Computed values

CrFe3Ni12 (space group P4/mmm, no. 123)
functional: r2SCAN meta-GGA
calculated band gap: 0.00 eV

SrMgBiF (space group P4/nmm), at 600 K
functional: r²SCAN+rVV10
frequency at which the normalised accumulated lattice thermal conductivity for 100 nm crystallites reaches 50%: 54 1/cm
frequency at which the normalised accumulated lattice thermal conductivity for 100 nm crystallites reaches 90%: 218 1/cm

Cr5MnRh6 (space group Cmmm, no. 65)
functional: DFT (PBEsol)
remark: not the ground state; doubtful
average DOS within approximately ±0.4 eV of the Fermi level: 1.058 states/eV per atom
spin polarization around the Fermi energy: 17.18 %
largest single-site spin moment (m_max): 2.567 μB

Pmmn Cu3Sn(001) on Cm AlGa3N4(010) [wurtzite (11-20)]
functional: r²SCAN+rVV10
remark: this method failed a lab check: work of separation
work of separation: 1.09 J/m2

Sc2Pt4GaAl (space group Amm2)
functional: r2SCAN meta-GGA
elastic constant C11: 310 GPa
elastic constant C12: 142 GPa
elastic constant C13: 117 GPa
elastic constant C22: 177 GPa
elastic constant C23: 136 GPa
elastic constant C33: 196 GPa

ordered Zr0.5Ti0.5As (space group P-3m1, no. 164)
functional: r2SCAN meta-GGA
remark: metallic, and in good metals electrons carry most of the heat
Pugh ratio (K/G): 1.70
vl: 5.94 km/s
vt: 3.41 km/s
average speed of sound: 3.78 km/s
Debye temp.: 423 K
minimum lattice contribution to the thermal conductivity: 1.0 W/(m·K)

MgNiO2 (001) surface (space group P4/mmm, no. 123), NiO-terminated, with MgO beneath, from the bulk band edges
functional: r²SCAN+U
surface ionization potential: 5.69 eV

Sr2Ag3In (space group Cm, no. 8)
functional: r2SCAN meta-GGA
volume per atom: 26.6 Å^3/atom

Fe12N5 (space group P-31m, no. 162)
functional: r2SCAN meta-GGA
volume per atom: 10.2 Å^3/atom
experimental value: volume = 9.40 Å³/atom (diffraction)

monoclinic Nb2Se(001)/cubic ZrC(100) junction
functional: r²SCAN+rVV10
work of separation: 1.99 J/m2
smallest cross-interface atomic separation: 2.14 angstrom
work function difference (Nb2Se minus ZrC): -0.499 eV

YTi2Ni9 (space group P4/mmm, no. 123)
functional: r2SCAN meta-GGA
partial DOS of Y 4d states at EF per eV and Y atom: 0.080
partial DOS of Ti 3d states at EF per eV and Ti atom: 0.12
partial DOS of Ni 3d states at EF per eV and Ni atom: 0.45

Y2In3SnTe6 (space group C2/m)
functional: r²SCAN+rVV10
ωp: 2.02 eV
root-mean-square Fermi velocity: 4.12 ×10⁵ m/s
product of resistivity and mean free path: 54.8 ×10⁻¹⁶ Ω m²
ħω_p,min: 1.69 eV
ωp,max: 2.31 eV
electrical resistivity times electron mean free path (ρ·λ) for transport along the best axis: 45.3 ×10⁻¹⁶ Ω m²

C24H24N2O8 (space group P-1, no. 2)
functional: r²SCAN+rVV10
Pugh ratio (K/G): 2.44
vl: 3.38 km/s
vt: 1.74 km/s
average speed of sound: 1.95 km/s
Debye temp.: 280 K
minimum lattice contribution to the thermal conductivity: 0.89 W/(m·K)

Zn4MnS5 (space group Cm, no. 8)
functional: r2SCAN meta-GGA
elastic shear modulus: 31.0 GPa
Young's modulus (Y): 81.6 GPa
Poisson's ratio: 0.32
mass per unit volume: 3.97 g cm⁻³
incompressibility K: 74.7 GPa
Ranganathan–Ostoja-Starzewski anisotropy index: 0.87

ordered V3Sn0.75Ge0.25 (space group Pmmm, no. 47)
functional: r2SCAN meta-GGA
d ln μ/d ln V of the magnetic moment μ: 6.63
incompressibility K: 137 GPa

thallium bismuth disulfide (TlBiS2) (space group R-3m, no. 166)
functional: DFT (PBEsol)
remark: doubtful
direction-averaged lattice contribution to the thermal conductivity at room temperature: 1.309 W/(m·K)
lattice thermal conductivity perpendicular to the c axis at room temperature: 1.416 W/(m·K)
phonon thermal conductivity along the c-axis at room temperature: 1.093 W/(m·K)
κl,avg (300 K, no isotope scattering): 1.309 W/(m·K)
experimental value: thermal conductivity = 0.875 W/(m K) (300 K)